DFT results

## CaZr(AsO₄)₂ (#119)
r2SCAN results
occupation n_4d per Zr atom: 1.7
occupied Zr 4d band center relative to the valence band maximum: -3.24 eV
occupation n_4s per As atom: 0.5
occupied As 4s band center relative to the valence band maximum: -8.05 eV
occupation n_4p per As atom: 1.2
occupied As 4p band center relative to the valence band maximum: -4.51 eV

## Sr₂Si₃O₈ (#12)
ωB97X results
theoretical E_g^dir: 10.81 eV
median optical transition energy E_med: 19.88 eV

## KRh(SeO4)2 (R-3)
r2SCAN results
EFG tensor eigenvalue V_zz for K: 2.23 ×10²¹ V/m²
electric field gradient asymmetry η at the potassium nucleus: 0.00
unsigned quadrupole coupling constant (QCC) of K: 3.26 MHz
highest pure quadrupole resonance frequency of potassium: 1.63 MHz
EFG tensor eigenvalue V_zz for Rh: -3.01 ×10²¹ V/m²
electric field gradient asymmetry η at the rhodium nucleus: 0.00

## SnGe3S4 (Pm)
r²SCAN+rVV10 results
C44: 25.9 GPa
C55: 22.3 GPa
C66: 41.0 GPa
C15: -1.0 GPa
C25: 1.2 GPa
C35: 1.1 GPa

## B20 FeGe
BLYP results
formation enthalpy: 0.1 eV per atom

## alpha′-CoFe, ε_[001] = +1.6%, uniaxial
HSE12s results
electronic DOS in a window of about ±0.2 eV centered on the Fermi energy: 0.116 states/eV per atom
spin polarization near E_F: 97.39 %
largest local magnetic moment (spin contribution): 3.452 μ_B
experiment: unstrained CoFe (Pm-3m): ordered moment 2.8 μB (for Fe, ordered alloy, approximate, neutron diffraction and magnetization)

## CdPb4S5 (I4/mmm), +2% uniaxial strain along [100], other dimensions held
HSE06 results
theoretical E_g^dir: 1.378 eV
strain energy: 2.379 meV/atom
uniaxial stress (tension positive): 1.603 GPa

## Ra2FePuO6 (Fm-3m)
r²SCAN+U results
iron site moment: 3.99 μ_B
plutonium site moment: 3.00 μ_B
oxygen site moment: 0.04 μ_B

## Sc2Rh3Pt3 (Pmmm)
r2SCAN results
spectral extent of optical hyperbolicity: 0.00 eV
avg. Im ε_inter for λ from 800 to 2500 nm: 39

## Pt₅NiCu₄ (#123)
TASK results
net magnetization: 0.2 Bohr magnetons per atom

## Hf₃Ni₄Sb₄ (#121)
r2SCAN results
Fröhlich α (electrons): 0.205
polaronic binding energy of a conduction electron: 6.1 meV
electron effective mass including polaronic renormalisation: 0.83 m_0
mean polar LO phonon energy: 30 meV

## ZrTaGa4 (P6/mmm)
r2SCAN results
theoretical band-gap energy: 0.0 eV

## beta-Ga₂O₃ (#12), vacancy–Al defect pair (v(Ga)–Al(Ga))
HSE06 results
remark: Al_Ga–v_Ga can rearrange into a lower defect; v_Ga can rearrange into a lower defect
binding energy (Al(Ga)× + v(Ga)× → (Al(Ga)–v(Ga))×, positive if bound): -0.09 eV
binding energy (Al(Ga)× + v(Ga)′ → (Al(Ga)–v(Ga))′, positive if bound): 0.03 eV
binding energy (Al(Ga)× + v(Ga)′′′ → (Al(Ga)–v(Ga))′′′, positive if bound): 0.07 eV

## La₆As₅S (#12)
r²SCAN+rVV10 results
reflectance (λ = 450 nm): 30 %
reflectance (λ = 550 nm): 31 %
reflectance (λ = 633 nm): 33 %
reflectance (λ = 650 nm): 33 %

## UAs₂ (#62)
r2SCAN results
V/N: 22 Å3/atom
experiment: UAs2 (P4/nmm): volume 21.15 Å³/atom (diffraction)

## Rh₄NiCu (#156), -2.4% axial strain along [0001] at fixed cross-section
r2SCAN results
electronic DOS in a window of about ±0.2 eV centered on the Fermi energy: 1.111 states/eV per atom
spin polarization near E_F: -11.72 %
largest local magnetic moment (spin contribution): 1.010 μ_B

## LiTa4C4 (I4/m)
r²SCAN with the coupling to phonons results
r2SCAN Sommerfeld coefficient: 9.03 mJ/(mol K²)

## FeRh5Ga4 (P4/mmm), (110) surface, 6.3 Å film
PBEsol+DMFT results
maximum long-time d-shell magnetic moment in the paramagnetic phase: 2.999 μ_B
largest instantaneous d-shell moment m_inst: 3.136 μ_B

## Ag2HgSiS4 (I-42m), Si vacancy
r²SCAN with HSE06 band edges results
number of unpaired spins in charge state +2: 0.00
number of unpaired spins in charge state 0: 0.00
number of unpaired spins in charge state -1: 1
number of unpaired spins in charge state -2: 0.00

## B₂NP (#156), biaxially strained by +2% in the (10-10) plane
r2SCAN results
V/N: 9 Å3/atom

## Ca(H₂PO₂)₂ (#15)
r²SCAN+rVV10 results
C46: -3.0 GPa

## Ni(UO₂)₂(PO₄)₂·12H₂O (#2)
r²SCAN+U+rVV10 results
mean Bader basin volume V_Bader of Ni: 9.0 Å³
mean Bader basin volume V_Bader of U: 14.9 Å³
mean Bader basin volume V_Bader of H: 1.8 Å³
mean Bader basin volume V_Bader of P: 2.8 Å³
mean Bader basin volume V_Bader of O: 17.3 Å³

## Al₀.₅N₀.₅ glass, Cu interstitial defect (Cuᵢ), site average, E_F = E_v, relative to fcc Cu metal
r2SCAN results
remark: the same calculation in HSE06 failed its lab check in oxides; a learned potential made the glass
defect formation energy (q = +2): 0.97 eV
defect formation energy (q = +1): 0.95 eV
defect formation energy (q = 0): 3.22 eV
defect formation energy (q = -1): 5.38 eV

## La2Mg6Sn3 (P-62m)
r2SCAN results
remark: metallic, and in good metals electrons carry most of the heat
bulk modulus divided by modulus of rigidity: 1.44
longitudinal wave velocity: 4.62 km s⁻¹
transverse speed of sound: 2.78 km s⁻¹
average sound velocity: 3.07 km s⁻¹
Debye temperature (Θ_D): 307 K
κ_min: 0.64 W/mK

## C₁₀H₂₂Cl₄Cu₂N₂ (#14)
r²SCAN+rVV10 results
density: 1.92 g/cm3

## RbNaZn₂As₂ (#164)
PBEsol results
bulk modulus K: 36 GPa

## Ca5PtAu4 (P4/mmm)
r2SCAN results
imaginary part of the interband dielectric function at 0.5 eV: 19
imaginary part of the interband dielectric function at 0.75 eV: 4.5
imaginary part of the interband dielectric function at 1 eV: 3.6
imaginary part of the interband dielectric function at 1.25 eV: 15
imaginary part of the interband dielectric function at 1.5 eV: 9.2
imaginary part of the interband dielectric function at 2 eV: 8.3

## Li2BaCaAs2 (P-3m1)
r2SCAN results
hole effective mass in the ab plane: 0.65 m_0
c-axis hole effective mass: 0.15 m_0

## CdS (#194)
HSE06 results
theoretical band-gap energy: 2.1 eV
experiment: CdS (phase not stated): band gap 2.4 eV (direct, bulk)

## rutile SnO₂ (#136), Zn–Zn defect pair (Zn(Sn)–Zn(Sn))
HSE06 results
remark: the host may rearrange around Zn_Sn–Zn_Sn(+2); the host may rearrange around Zn_Sn–Zn_Sn(0)
charge-state transition level (0/2+) referenced to the VBM: 0.05 eV
charge-state transition level (0/2+) under the CBM: 2.79 eV

## CaNb2F12 (C2), electrons
HSE06 + spin-orbit coupling results
remark: The electrons are so heavy that they may hop rather than move in bands, which the calculation assumes
maximum power factor divided by relaxation time at 300 K: 3.3 ×10¹⁰ W/(m K² s)
maximum power factor divided by relaxation time at 600 K: 3.0 ×10¹⁰ W/(m K² s)
maximum power factor divided by relaxation time at 900 K: 2.6 ×10¹⁰ W/(m K² s)

## beta-cristobalite SiO₂ (#122), +2.25% shear deformation between [100] and [001]
revPBE0 results
theoretical band-gap energy: 8.4 eV
experiment: unstrained SiO2 (amorphous): band gap 8.9 eV (approximate)